Simulation summary

Crystal & Symmetry & Method & Result & lab value \\
\hline
HfRhCu4 & F-43m & r²SCAN & E_hull 16 meV atom⁻¹; cohesion energy 4.87 eV/atom; DOS at the Fermi level 0.74 per eV per atom; Sommerfeld constant without mass enhancement 10.50 mJ/(mol K²); mass per unit volume 11.33 g/cm^3; DFT+SOC formation energy -0.303 eV/atom & - \\
Sr2Pd3Zn6 & P-62m & r²SCAN & E_hull 79 meV atom⁻¹; cohesion energy 2.67 eV/atom; DOS at the Fermi level 0.39 per eV per atom; Sommerfeld constant without mass enhancement 10.0 mJ/(mol K²); mass per unit volume 6.83 g/cm^3 & - \\
Pt9PdTi2 & P4/mmm & r²SCAN & E_hull 0.0 meV atom⁻¹; cohesion energy 6.05 eV/atom; DOS at the Fermi level 0.76 per eV per atom; Sommerfeld constant without mass enhancement 21.6 mJ/(mol K²); mass per unit volume 17.96 g/cm^3; DFT+SOC formation energy -0.646 eV/atom & - \\
TiZr4Te8 & C2/m & r2SCAN+rVV10 & E_hull 0.0 meV atom⁻¹; cohesion energy 4.81 eV/atom; DOS at the Fermi level 0.42 per eV per atom; Sommerfeld constant without mass enhancement 13.0 mJ/(mol K²); mass per unit volume 6.48 g/cm^3; DFT+SOC formation energy -1.045 eV/atom & - \\
FeNiIr & Imm2 & r²SCAN & E_hull 118 meV atom⁻¹; cohesion energy 5.51 eV/atom; DOS at the Fermi level 0.93 per eV per atom; Sommerfeld constant without mass enhancement 6.60 mJ/(mol K²); mass per unit volume 13.72 g/cm^3; DFT+SOC formation energy -0.041 eV/atom & - \\
Ga5Pd3Ba2 & Ibam & r²SCAN & E_hull 33 meV atom⁻¹; cohesion energy 3.71 eV/atom; DOS at the Fermi level 0.42 per eV per atom; Sommerfeld constant without mass enhancement 10.0 mJ/(mol K²); mass per unit volume 7.30 g/cm^3 & - \\
Fe2LaSi & R-3m & r²SCAN & E_hull 155 meV atom⁻¹; cohesion energy 4.73 eV/atom; DOS at the Fermi level 0.45 per eV per atom; Sommerfeld constant without mass enhancement 4.24 mJ/(mol K²); mass per unit volume 6.13 g/cm^3 & - \\
La6Ge2SbTe3 & C2/m & r2SCAN+rVV10 & E_hull 0.0 meV atom⁻¹; cohesion energy 5.24 eV/atom; DOS at the Fermi level 0.23 per eV per atom; Sommerfeld constant without mass enhancement 6.6 mJ/(mol K²); mass per unit volume 6.19 g/cm^3; DFT+SOC formation energy -1.584 eV/atom & - \\
Hf5Sc3N8 & R-3m & r²SCAN & E_hull 1 meV atom⁻¹; cohesion energy 7.20 eV/atom; DOS at the Fermi level 0.23 per eV per atom; Sommerfeld constant without mass enhancement 8.8 mJ/(mol K²); mass per unit volume 10.3 g/cm^3; DFT+SOC formation energy -2.058 eV/atom & - \\
Sn3Ga3In & R-3 & r²SCAN & E_hull 136 meV atom⁻¹; cohesion energy 2.82 eV/atom; DOS at the Fermi level 0.42 per eV per atom; Sommerfeld constant without mass enhancement 7.00 mJ/(mol K²); mass per unit volume 6.71 g/cm^3; DFT+SOC formation energy 0.139 eV/atom & - \\
AgSrGe & P-6m2 & r²SCAN & E_hull 31 meV atom⁻¹; cohesion energy 3.32 eV/atom; DOS at the Fermi level 0.36 per eV per atom; Sommerfeld constant without mass enhancement 2.58 mJ/(mol K²); mass per unit volume 5.97 g/cm^3 & - \\
Ca3CuON2 & P4/mmm & r²SCAN & E_hull 28 meV atom⁻¹; cohesion energy 4.64 eV/atom; DOS at the Fermi level 0.29 per eV per atom; Sommerfeld constant without mass enhancement 4.83 mJ/(mol K²); mass per unit volume 3.64 g/cm^3 & - \\
IrLa4AsS2 & P2/m & r2SCAN+rVV10 & E_hull 64 meV atom⁻¹; cohesion energy 6.05 eV/atom; DOS at the Fermi level 0.73 per eV per atom; Sommerfeld constant without mass enhancement 13.68 mJ/(mol K²); mass per unit volume 6.82 g/cm^3; DFT+SOC formation energy -1.820 eV/atom & - \\
Ni3Sc2Si5 & Cmc2_1 & r²SCAN & E_hull 67 meV atom⁻¹; cohesion energy 5.20 eV/atom; DOS at the Fermi level 0.26 per eV per atom; Sommerfeld constant without mass enhancement 6.1 mJ/(mol K²); mass per unit volume 4.93 g/cm^3 & - \\
Fe7Co4Ga & P-1 & r²SCAN & E_hull 53 meV atom⁻¹; cohesion energy 4.67 eV/atom; DOS at the Fermi level 0.42 per eV per atom; Sommerfeld constant without mass enhancement 11.9 mJ/(mol K²); mass per unit volume 8.27 g/cm^3 & - \\
Pd2SrAs2 & I4/mmm & r²SCAN & E_hull 1 meV atom⁻¹; cohesion energy 3.99 eV/atom; DOS at the Fermi level 0.37 per eV per atom; Sommerfeld constant without mass enhancement 4.35 mJ/(mol K²); mass per unit volume 7.52 g/cm^3 & Sommerfeld coefficient 6.45 mJ/(mol K²) (at low temperatures, from the normal-state heat capacity, on a single crystal) \\